CsWO4H [#14] was studied in r²SCAN, where its calculated energy gap equals 3.95 eV.
Si2O7S [#92] was studied in the Bethe-Salpeter equation (on r²SCAN's bands), where its BSE binding energy of the lowest singlet exciton equals 1.855 eV, its energy offset ΔE of the lowest optically bright exciton from the lowest singlet state equals 1256 meV, its splitting between the lowest singlet and the first non-dark singlet equals 944 meV, its total oscillator strength f_tot of the first bright exciton equals 0.20 per nm³ and its f_osc (first bright exciton, optimal polarization) equals 0.6 per nm³.
Within r²SCAN+rVV10, SnCa3N [#62] (wavelength: 633, thickness: 10) is found to have a minimum plasma energy over polarizations of 0.27 eV, a second-highest principal plasma energy divided by the highest of 0.05, an energy width ΔE of the transparent range above the lowest plasmon resonance of 0.01 eV, a 633 nm reflectivity of 36 %, a plasmonic quality factor −ε1/ε2 at 633 nm of 0.00 and a lightness index L* of 71.
L12 HfAl3 [Pm-3m] was studied in PBEsol, Reuss's bound at 300 K, where its PBEsol Reuss bulk modulus KR at 300 K equals 105 GPa.
Within PBE+D3(BJ), a sheet of 2H-TaS2 [P63/mmc] (2 layers) is found to have a cleaving energy of 0.59 J m⁻².
NiFe2VO6 [R32] was studied in r²SCAN, where its calculated energy gap equals 0.19 eV.
Within r²SCAN, WO3 [#221] is found to have a mean atomic volume of 13.7 Å³/atom. As measured, WO3 (P21/c) has a volume of 13.24 Å³/atom (diffraction).
InNaTe2 [#140] was studied in r²SCAN+rVV10, where its calculated Kane energy at the minimum direct band gap equals 0.00 eV and its calculated energy of the absorption threshold above the fundamental gap equals 0.99 eV.
Zn2Ba [#227] was studied in r²SCAN+rVV10, where its mass density equals 6.06 g cm⁻³, its cohesive energy equals 1.96 eV atom⁻¹ and its DOS(EF) equals 1.193 per eV per atom.
Within r²SCAN, MnLiRbO2 [#12] is found to have a formation energy per atom of -1.73 eV atom⁻¹.
Within PBEsol, NaCl-type HfC (under biaxial strain of +2% in the (001) plane, other dimensions fixed) is found to have an e-ph resistivity at 300 K (I ∥ ab) of 16.11 μΩ·cm, a 300 K lattice-scattering resistivity along c of 15.06 μΩ·cm, a λ of 0.207 and an electron mean free path (EMFP) at 300 K of 20.16 nm. In experiments on unstrained HfC (Fm-3m), the resistivity is 40 μΩ cm (ceramic). In experiments on unstrained HfC (rock salt, Fm-3m), the resistivity is 45 μΩ cm.
Within PBEsol+DMFT at 600 K with a fixed double counting, paramagnetic, RuMnO3 [#148] (double counting: fixed, kelvin: 600) is found to have an Eg (DMFT, paramagnetic) of 0.0 eV, a max. long-lived local moment mz (DMFT, PM phase) of 4.6 μB and a largest DMFT instantaneous on-site magnetic moment (z component) of 4.65 μB.
Within PET-OMat-S (machine-learned potential), Cu2O [Pn-3m] (+1% biaxial strain in the (001) plane) is found to have a strain energy of -0.233 meV/atom and an average of the two in-plane principal stresses (tension taken as positive) of -0.221 GPa.
NiSrO2 [#63] was studied in r²SCAN, where its formation energy per atom equals -2.04 eV atom⁻¹.
Within PBE, CuK4As2 [#166] is found to have a mass density of 2.40 g cm⁻³, an E_hull (compound itself excluded from the hull) of 36 meV/atom, a cohesive energy of 2.18 eV atom⁻¹ and a DOS(EF) of 0.36 per eV per atom.
Within PBEsol, PdBi [P63/mmc] is found to have a room-temperature resistivity of 11.3 μΩ·cm.